Computed values

crystal & symmetry & functional & remark & result & expt. \\
\hline
layered LiCoO2 & R-3m & r2SCAN meta-GGA & - & directionally averaged hole effective mass (harmonic mean) 3.677 m_e & - \\
CaAg3 & Pm-3m & DFT (PBEsol) & - & computed band-gap energy 0.00 eV & - \\
hexagonal CsZrBr$_3$ & P$\bar{6}$m2 & r2SCAN+rVV10 & - & heat of formation -1.65 eV atom⁻¹ & - \\
Rb2K5Br7 & Immm & r2SCAN meta-GGA & - & net magnetization 0.00 μB per atom & - \\
defect chalcopyrite HgIn2Te4 & I-4 & PET-OMAD-S (machine-learned potential) & - & G$_{VRH}$ 13.86 GPa; polycrystalline Young's modulus (Hill) 34.60 GPa; elastic constant C$_{11}$ 32.02 GPa; elastic constant C$_{12}$ 14.89 GPa; elastic constant C$_{13}$ 18.84 GPa; elastic constant C$_{33}$ 39.75 GPa & - \\
aphthitalite (K$_{1.5}$Na$_{0.5}$SO$_4$) & - & r2SCAN meta-GGA & - & heat of formation -2.03 eV atom⁻¹ & - \\
coesite-type phosphoryl nitride & - & r2SCAN meta-GGA & - & heat of formation -1.20 eV atom⁻¹ & PON (alloy, I-42d): formation enthalpy = -371.7 kJ/mol (298 K, high-temperature solution calorimetry in sodium molybdate melt) \\
YSbBr6 & P-31m & HSE06+D3 & - & volume 33.8 Å3/atom & - \\
Mn4Co3Al & Amm2 & r2SCAN meta-GGA & - & maximum magnetic moment on an individual atom 3.36 Bohr magnetons; magnetisation μ$_{0M}$ 1.20 T; absolute DOS spin polarization at E$_F$ 99 %; lowest energy among non-FM spin configurations, referenced to FM -142 meV per magnetic atom & - \\
cubic strontium monosulfide & Pm$\bar{3}$m & HSE06 hybrid DFT & - & computed band-gap energy 2.72 eV & SrS (Fm-3m): band gap = 4.1 eV \\
NaAsS2 & C2/c & r2SCAN meta-GGA & without LO-TO splitting & highest optical phonon frequency at Γ 372 1/cm & - \\
tetragonal MgCuAs & P4/nmm & r2SCAN meta-GGA & - & calculated density 5.50 g/cm^3; decomposition energy ΔE$_d$ (compound minus competing phases) 22 meV atom⁻¹; energy of cohesion 3.25 eV atom⁻¹ & - \\